DFT results

Ga2BO3F3 (P31c) by G0W0 with the Bethe-Salpeter equation (from r²SCAN) (remark: estimated for the indirect exciton, with the direct one at 7.29 eV) => computed optical gap by G0W0 and the Bethe-Salpeter equation 7.16 eV
NiSc2LiSi2 (P-62m) by DFT-r2SCAN => volume 15.9 Å³ per atom
YOBr3 (P2_1) by DFT-HSE06 => computed least direct gap 2.92 eV
In2K (Imma) by anisotropic Eliashberg theory in PBEsol => superconducting temperature by anisotropic Eliashberg theory 2.9 K
Sc3In (Pm-3m) by DFT-r2SCAN => largest atomic moment 0.48 μB, magnetisation 0.24 T, size of the spin polarisation at Fermi level 72 %, lead of parallel spins over the best other order 11 meV per magnetic atom [observed: Sc3In (P63/mmc): ordered moment 0.066 μB (for Sc, magnetisation); Sc3In (hexagonal, P63/mmc): saturation moment per atom 0.045 μB]
cubic rubidium telluride, neutral tellurium monovacancy, simulation box of 24 atoms by DFT-PBE => computed widest gap near the Fermi level 1.373 eV, computed gap between filled and empty levels 0.533 eV [observed: undoped Rb2Te (phase not stated): band gap 3.3 eV]
Rb2GeTe5 (I4/mcm) by DFT-HSE06 => computed band gap 0.76 eV
MgBa3KSb3 (Pm) by DFT-HSE06 => volume 40.3 Å³ per atom